Calculated properties

According to DFT-r2SCAN, a random mixed crystal of V1.25Mo3.75Si3 (I4/mcm, tetragonal) has an average volume per atom of 13.9 Å^3/atom.
According to DFT-PBEsol, Mn3Mo (Immm, orthorhombic) (-1.6% biaxial strain in the (001) plane) has an average volume per atom of 11.7 Å^3/atom.
At the DFT-r2SCAN level, CuCd2GaTe4 (I-42m, tetragonal) shows an average volume per atom of 31.1 Å^3/atom.
At the r2SCAN+SOC level, Hf2TaNb3N6 (R32, rhombohedral) shows an average volume per atom of 10.9 Å^3/atom.
According to DFT-HSE06, CrRh3O6 (R3, rhombohedral) has an average volume per atom of 10.2 Å^3/atom.
According to DFT-PBEsol, Be2Zn2STe3 (Pmm2, orthorhombic) (at 1 GPa) has an average volume per atom of 22.3 Å^3/atom.
According to r2SCAN+U, Ca3MnO4 (Cmmm, orthorhombic) has an average volume per atom of 13.0 Å^3/atom.
At the r2SCAN+U+rVV10 level, Au2VBr6 (C2/c) shows an average volume per atom of 28.3 Å^3/atom.
At the r2SCAN+U+rVV10 level, Tl2Fe(SeO3)2 (C2/m) shows an average volume per atom of 15.7 Å^3/atom.
At the r2SCAN+rVV10 level, NpOCl2 (Immm, orthorhombic) shows an average volume per atom of 23.8 Å^3/atom.
According to HISS, Zn3CdIn2P2N8 (P1) has an average volume per atom of 11.7 Å^3/atom.
According to Stillinger-Weber (force field), Zn4STe3 (Amm2, orthorhombic) has an average volume per atom of 26.1 Å^3/atom.
At the DFT-PBEsol level, Ti7Bi (I4/mmm, tetragonal) (-3% biaxial strain in the (110) plane) shows an average volume per atom of 16.8 Å^3/atom.
At the DFT-r2SCAN level, CaZn3Se4 (Pm, monoclinic) shows an average volume per atom of 25.5 Å^3/atom.
According to DFT-r2SCAN, MnCrN2 (I-42d, tetragonal) has an average volume per atom of 11.1 Å^3/atom.
At the r2SCAN+rVV10 level, CsKCd2SPo2 (Cm) shows an average volume per atom of 36.1 Å^3/atom.
According to DFT-r2SCAN, La12Co6Zn (Im-3, cubic) has an average volume per atom of 27.4 Å^3/atom.
According to PET-MAD-S 1.6 (machine-learned potential), Sc3As2Te (P-3m1, trigonal) has an average volume per atom of 22.2 Å^3/atom.
At the DFT-HSE06 level, La2CuTiO6 (C2/c) shows an average volume per atom of 12.8 Å^3/atom.
At the SOGGA11 level, Mg4Pt2PdAg (R-3m, rhombohedral) shows an average volume per atom of 16.7 Å^3/atom.
At the DFT-r2SCAN level, AlB2-type VB2 (P6/mmm) shows an average volume per atom of 7.8 Å^3/atom. Experimentally, it has a volume of 7.82 Å³/atom (diffraction).
At the DFT-r2SCAN level, a random mixed crystal of Cu2HgSiSe3.583S0.417 (Pmn21, orthorhombic) shows an average volume per atom of 22.2 Å^3/atom.
At the DFT-HSE06 level, Sr2BiCl (R-3m, rhombohedral) shows an average volume per atom of 36.2 Å^3/atom.
According to DFT (LDA), Ba4AgP (P2/m, monoclinic) has an average volume per atom of 43.4 Å^3/atom.
According to r2SCAN+rVV10, Ir2CuNi (I-4m2, tetragonal) has an average volume per atom of 12.5 Å^3/atom.
According to DFT-r2SCAN, Ti5WPd4 (P4/mmm, tetragonal) has an average volume per atom of 15.8 Å^3/atom.
At the DFT-r2SCAN level, Fr2Np3O8(TeO3)2 (P-1, triclinic) shows an average volume per atom of 20.1 Å^3/atom.
According to DFT-PBEsol, dihafnium sulfide (P63/mmc, hexagonal) (-0.8% uniaxial strain along [1-100]) has an average volume per atom of 18.8 Å^3/atom.
At the DFT-r2SCAN level, Na2Cu2F7 (Imma, orthorhombic) shows an average volume per atom of 12.1 Å^3/atom.
At the DFT-r2SCAN level, Y2MgInN (P4/mmm, tetragonal) shows an average volume per atom of 20.4 Å^3/atom.
According to PET-OMat-S (machine-learned potential), TaCoGa2 (Cmcm, orthorhombic) has an average volume per atom of 14.5 Å^3/atom.
At the HSE12s+SOC level, lutetium monosilicide (Cmcm, orthorhombic) shows an average volume per atom of 20.1 Å^3/atom.